Computed values

According to r2SCAN meta-GGA, monoclinic Na3 Se6 V2 Zr1 in C2/m, No. 12 has an energy above hull of 0.0 meV/atom, a cohesive energy of 4.13 eV/atom and a density of 4.68 g/cm³.

At the r²SCAN+U+rVV10 level, tetragonal Cl6 Tl4 V1 in P4/mnc, No. 128 shows an energy above hull of 6 meV/atom, a density of 5.92 g/cm³ and a formation energy with spin-orbit coupling of -1.226 eV/atom.

According to r²SCAN+rVV10, rhombohedral Bi3 Rb3 Se8 U1 in R-3m, No. 166 has an energy above hull of 4 meV/atom, a cohesive energy of 3.55 eV/atom, a density of 5.81 g/cm³ and a formation energy with spin-orbit coupling of -0.976 eV/atom.

According to r²SCAN+rVV10, monoclinic Be1 Cs1 I4 In1 in P2_1/m, No. 11 has an energy above hull of 4 meV/atom, a cohesive energy of 2.84 eV/atom, a density of 4.65 g/cm³ and a formation energy with spin-orbit coupling of -0.946 eV/atom.

At the r²SCAN+rVV10 level, orthorhombic As2 Cs1 K1 P1 in Fmmm, No. 69 shows an energy above hull of 19 meV/atom, a cohesive energy of 2.83 eV/atom and a density of 3.47 g/cm³.

At the r²SCAN+rVV10 level, RaYAgTe3 in Cmcm shows an energy above hull of 0.0 meV/atom, a cohesive energy of 4.25 eV/atom, a density of 6.74 g/cm³ and a formation energy with spin-orbit coupling of -1.457 eV/atom.

At the r²SCAN+rVV10 level, tetragonal I2 K4 S1 in I4/mmm, No. 139 shows an energy above hull of 87 meV/atom, a cohesive energy of 2.81 eV/atom, a density of 2.40 g/cm³ and a formation energy with spin-orbit coupling of -1.417 eV/atom.

According to r2SCAN meta-GGA, tetragonal Cd1 Hg1 Mg2 S4 in I-42m, No. 121 has an energy above hull of 27 meV/atom, a cohesive energy of 3.17 eV/atom, a density of 4.22 g/cm³ and a formation energy with spin-orbit coupling of -1.077 eV/atom.

At the r²SCAN+U level, Na2NiVF7 in Imma shows an energy above hull of 7 meV/atom and a density of 3.48 g/cm³.

At the r²SCAN+U level, monoclinic Cr1 O4 W1 in P2_1/c, No. 14 shows an energy above hull of 34 meV/atom and a density of 7.74 g/cm³.

At the r2SCAN meta-GGA level, rhombohedral As2 Mg3 in R-3c, No. 167 shows an energy above hull of 69 meV/atom, a cohesive energy of 2.90 eV/atom and a density of 3.28 g/cm³. In the lab, As2 Mg3 (phase not stated) shows a density of 3.15 g/cm³ (298 K).

According to r²SCAN+rVV10, KCuSbCl6 in P1 has an energy above hull of 51 meV/atom, a cohesive energy of 2.98 eV/atom, a density of 3.03 g/cm³ and a formation energy with spin-orbit coupling of -1.229 eV/atom.

According to r²SCAN+rVV10, monoclinic C10H8O4 in C2/c, No. 15 has an energy above hull of 331 meV/atom, a cohesive energy of 5.12 eV/atom and a density of 1.71 g/cm³.

At the r2SCAN meta-GGA level, rhombohedral Ga1 Li4 O8 Rh3 in R-3m, No. 166 shows an energy above hull of 2 meV/atom, a cohesive energy of 4.63 eV/atom and a density of 5.99 g/cm³.

According to r2SCAN meta-GGA, tetragonal Bi2 Pd4 Sb2 Zr3 in I-42m, No. 121 has an energy above hull of 0.0 meV/atom, a cohesive energy of 4.64 eV/atom, a density of 8.69 g/cm³ and a formation energy with spin-orbit coupling of -0.700 eV/atom.

According to r2SCAN meta-GGA, monoclinic Ac1 H8 K1 N4 in C2/c, No. 15 has an energy above hull of 0.0 meV/atom, a cohesive energy of 3.59 eV/atom, a density of 3.05 g/cm³ and a formation energy with spin-orbit coupling of -0.570 eV/atom.

At the r2SCAN meta-GGA level, tetragonal Ba3 Fe2 O5 Te1 in P4/mmm, No. 123 shows an energy above hull of 34 meV/atom, a cohesive energy of 5.17 eV/atom, a density of 6.17 g/cm³ and a formation energy with spin-orbit coupling of -2.270 eV/atom.

According to r²SCAN+U+rVV10, rhombohedral CrF3·9H2O in R3, No. 146 has an energy above hull of 5 meV/atom and a density of 1.69 g/cm³.

According to r²SCAN+rVV10, orthorhombic Al1 As2 Cs1 Rb2 in Ibam, No. 72 has an energy above hull of 36 meV/atom, a cohesive energy of 2.68 eV/atom and a density of 3.79 g/cm³.

According to r²SCAN+U+rVV10, monoclinic Ba1 Cl5 Mn1 Tl1 in C2/c, No. 15 has an energy above hull of 138 meV/atom, a density of 3.55 g/cm³ and a formation energy with spin-orbit coupling of -1.871 eV/atom.

At the r²SCAN+U level, rhombohedral Fe2 Mg1 O6 Pb1 in R3, No. 146 shows an energy above hull of 35 meV/atom, a density of 6.57 g/cm³ and a formation energy with spin-orbit coupling of -1.737 eV/atom.

According to r²SCAN+rVV10, orthorhombic Cu1 K1 S1 in Pnma, No. 62 has an energy above hull of 24 meV/atom, a cohesive energy of 3.54 eV/atom and a density of 2.61 g/cm³.

According to r²SCAN+U, tetragonal Fe1 Fr2 O4 Tl1 in I-4, No. 82 has an energy above hull of 32 meV/atom, a density of 7.55 g/cm³ and a formation energy with spin-orbit coupling of -1.370 eV/atom.

At the r2SCAN meta-GGA level, orthorhombic Co1 Np1 S3 Tl1 in Cmcm, No. 63 shows an energy above hull of 19 meV/atom, a cohesive energy of 4.52 eV/atom, a density of 6.88 g/cm³ and a formation energy with spin-orbit coupling of -1.145 eV/atom.

At the r²SCAN+rVV10 level, monoclinic Br6 Na1 Os1 in C2/c, No. 15 shows an energy above hull of 12 meV/atom, a cohesive energy of 2.93 eV/atom, a density of 5.06 g/cm³ and a formation energy with spin-orbit coupling of -0.600 eV/atom.

At the r²SCAN+rVV10 level, monoclinic C5H13ClN2O2 in P2_1, No. 4 shows an energy above hull of 81 meV/atom, a cohesive energy of 4.19 eV/atom and a density of 1.46 g/cm³.

According to r2SCAN meta-GGA, rhombohedral Al6 Ca10 Ge9 in R-3m, No. 166 has an energy above hull of 0.0 meV/atom, a cohesive energy of 3.73 eV/atom and a density of 3.46 g/cm³.

According to r2SCAN meta-GGA, orthorhombic Mg2 Mn1 Se4 Sr1 in Cmcm, No. 63 has an energy above hull of 92 meV/atom, a cohesive energy of 3.79 eV/atom and a density of 4.45 g/cm³.

According to r²SCAN+U, monoclinic Ba1 Ca1 F7 Ni1 in P2_1/c, No. 14 has an energy above hull of 40 meV/atom and a density of 4.42 g/cm³.

At the r²SCAN+U level, monoclinic O47 W17 in P2/m, No. 10 (remark: One compound that might be among its lowest competing phases, W8O21 (from the Materials Project, space group Pbam, with 116 atoms in its primitive cell), went uncalculated, so the energy above the hull may be too low) shows an energy above hull of 0.0 meV/atom.

At the r²SCAN+rVV10 level, hexagonal ordered W0.5Mo0.5Se2 in P-6m2, No. 187 shows an energy above hull of 1 meV/atom, a cohesive energy of 4.89 eV/atom, a density of 7.98 g/cm³ and a formation energy with spin-orbit coupling of -0.671 eV/atom.

At the r²SCAN+U level, monoclinic Ni4 O9 P2 in P2_1/c, No. 14 shows an energy above hull of 38 meV/atom and a density of 4.67 g/cm³.